Reported measurements

formula	cell volume (experimental)
NiO (rock-salt, Fm-3m, Z = 4, cubic phase, stated for above the Neel temperature)	72.83 Å³, or 9.10 Å³ per atom
Nd (P63/mmc, 4 atoms per cell, 293 K)	136.9 Å³, or 34.22 Å³ per atom
ThO2 (fluorite type, Fm-3m, Z = 4)	174.3 Å³, or 14.53 Å³ per atom
HgBa2Ca2Cu3O8 (Hg-1223, P4/mmm, Z = 1)	236.4 Å³, or 14.78 Å³ per atom
Nd2Mn3Cu9As7 (P-6, Z = 1, 173 K, diffraction)	337.1 Å³, or 16.05 Å³ per atom
PbMnTeO6 (P312, 9 atoms per cell, 300 K, neutron powder diffraction)	121.6 Å³, or 13.51 Å³ per atom
PH6NO2 (Cmme, 40 atoms per cell, diffraction)	340.2 Å³, or 8.51 Å³ per atom
NH7CdC3O2Cl2 (Pna21, Z = 4, 293 K, diffraction)	716 Å³, or 11.19 Å³ per atom
HfPbO3 (Pbam, Z = 8, powder neutron diffraction)	558.9 Å³, or 13.97 Å³ per atom
Na2PdCl4 (P4/ncc, Z = 4, diffraction)	687.6 Å³, or 24.56 Å³ per atom
UBe13 (Fm-3c, Z = 8, annealed 5 d at 950 C)	1078 Å³, or 9.62 Å³ per atom
BH4C6O2F3 (P21/c, Z = 4, 100 K, diffraction)	646.2 Å³, or 10.10 Å³ per atom
OsO2 (tetragonal, P42/mnm, 6 atoms per cell)	64.88 Å³, or 10.81 Å³ per atom
Sb2S3 (Pnma, Z = 4, 128 K, diffraction)	484.3 Å³, or 24.22 Å³ per atom
TaNi2 (Cr2Al type, I4/mmm, Z = 2, X-ray powder diffraction)	79.39 Å³, or 13.23 Å³ per atom
Rb3TiF7 (P4/mbm, Z = 2, diffraction)	402.2 Å³, or 18.28 Å³ per atom
IrSb3 (CoAs3 type (skutterudite), Im-3, 32 atoms per cell)	791.3 Å³, or 24.73 Å³ per atom
IrSn (NiAs type, P63/mmc, Z = 2)	76.27 Å³, or 19.07 Å³ per atom
CuAlTe2 (chalcopyrite, I-42d, 16 atoms per cell, 298 K)	421.4 Å³, or 26.34 Å³ per atom
SrFe4Sb12 (filled skutterudite, Im-3, 34 atoms per cell)	773.9 Å³, or 22.76 Å³ per atom
YbOs4Sb12 (filled skutterudite, Im-3, Z = 2)	808.5 Å³, or 23.78 Å³ per atom
Zr2Si (I4/mcm, 12 atoms per cell, diffraction)	231.5 Å³, or 19.29 Å³ per atom
MnCoP (Pnma, Z = 4, diffraction)	140.2 Å³, or 11.68 Å³ per atom
USnAu2 (Fm-3m, 16 atoms per cell, diffraction)	337.6 Å³, or 21.10 Å³ per atom
H4RhC5N2ClO2 (P21/c, Z = 4, 180 K, diffraction)	797.7 Å³, or 13.30 Å³ per atom
TiCo2 (C36, P63/mmc, Z = 8, Co-rich)	298.6 Å³, or 12.44 Å³ per atom
Sm2Zr2O7 (Fd-3m, Z = 8)	1174 Å³, or 13.34 Å³ per atom
C20H17ClN2O4 (P1, Z = 1, 296 K, diffraction)	452.9 Å³, or 10.29 Å³ per atom
Ir3Zr5 (Mn5Si3-type superstructure, tripled c, P6122, Z = 6)	926.5 Å³, or 19.30 Å³ per atom
V2FeO4 (Fd-3m, Z = 8, diffraction)	604 Å³, or 10.79 Å³ per atom
TaCl4F (I-4, 48 atoms per cell, diffraction)	1267 Å³, or 26.39 Å³ per atom
DySO4F (Pnma, 28 atoms per cell, powder X-ray diffraction)	371.1 Å³, or 13.26 Å³ per atom